Se2F (C2/m, no. 12) | rVV10 (remark: without LO-TO splitting) | ω_max(Γ) 307 cm^-1
HfTa2C3 (P-3m1) | GGA-PBEsol (remark: without LO-TO splitting) | ω_max(Γ) 710 cm^-1
MoLa2O6 (I-42m, no. 121) | HSE06 (remark: without LO-TO splitting) | ω_max(Γ) 982 cm^-1
Ca4HgSe5 (R-3m) | MACE-MPA-0 (machine-learned potential) (remark: without LO-TO splitting) | ω_max(Γ) 249 cm^-1
AgScTe2 (P-42_1m, no. 113) | HSE06 (remark: without LO-TO splitting) | ω_max(Γ) 204 cm^-1
Pd2HfMg (Fm-3m, no. 225), under biaxial strain of +3% in the (111) plane | AM05 (remark: without LO-TO splitting) | ω_max(Γ) 286 cm^-1
C10H24BrN2NaO5 (C2) | r²SCAN+rVV10 (remark: without LO-TO splitting) | ω_max(Γ) 3459 cm^-1
ScTiAg8 (P4/m) | MACE-MPA-0 (machine-learned potential) (remark: without LO-TO splitting) | ω_max(Γ) 181 cm^-1
Pb2Sn2Se2TeS (Cm), +1.6% uniaxial strain along [010], other dimensions held | HSE06 (remark: without LO-TO splitting) | ω_max(Γ) 178 cm^-1
AlGaIn2P4 (Pm, no. 6), under uniaxial strain of -3% in the [010] direction | HSE06 (remark: without LO-TO splitting) | ω_max(Γ) 428 cm^-1
PbSnGe3Si3 (Pm, no. 6), under biaxial strain of -1.6% in the (001) plane | r²SCAN (remark: without LO-TO splitting) | ω_max(Γ) 377 cm^-1
Li2GeO3 (Cmc2_1, no. 36) | SCAN (remark: without LO-TO splitting) | ω_max(Γ) 824 cm^-1
rock-salt YN, +1.5% (001) biaxial strain, out-of-plane dimension fixed | PET-OMAD-S (machine-learned potential) (remark: without LO-TO splitting) | ω_max(Γ) 249 cm^-1
PtS (P4_2/mmc, no. 131), under biaxial strain of -2.4% in the (110) plane | r²SCAN (remark: without LO-TO splitting) | ω_max(Γ) 493 cm^-1
Re3AlO12 (R3, no. 146) | r²SCANh (remark: without LO-TO splitting) | ω_max(Γ) 1071 cm^-1
Co2Rh7 (P-31m, no. 162) | SevenNet-l3i5 (machine-learned potential) (remark: not the ground state; without LO-TO splitting) | ω_max(Γ) 235 cm^-1
Ti2Ni3 (C2/m) | MACE-MPA-0 (machine-learned potential) (remark: without LO-TO splitting) | ω_max(Γ) 236 cm^-1
Ni6PdO8 (Fm-3m) | r²SCAN+U (remark: without LO-TO splitting) | ω_max(Γ) 582 cm^-1
Sr2CuTeO6 (I4/m) | r²SCAN (remark: without LO-TO splitting) | ω_max(Γ) 711 cm^-1 [lab value: highest zone-centre phonon 750.6 cm⁻¹ (polycrystal, 295 K, Raman)]
GaAg2Sr (R-3m, no. 166), under uniaxial strain of +1.6% in the [1-100] direction | HSE06 (remark: without LO-TO splitting) | ω_max(Γ) 164 cm^-1
Mg2Zn3Al (R-3m), +1.6% biaxial strain in the (0001) plane, other dimensions held | r²SCAN (remark: without LO-TO splitting) | ω_max(Γ) 342 cm^-1
CaO2 (Immm, no. 71) | vdW-DF2 (remark: without LO-TO splitting) | ω_max(Γ) 777 cm^-1
Bi2RbTlS4 (C2, no. 5) | PET-OMAD-S (machine-learned potential) (remark: without LO-TO splitting) | ω_max(Γ) 269 cm^-1
AlBP2 (P3m1, no. 156), under uniaxial strain of +0.5% in the [1-100] direction | r²SCAN (remark: without LO-TO splitting) | ω_max(Γ) 700 cm^-1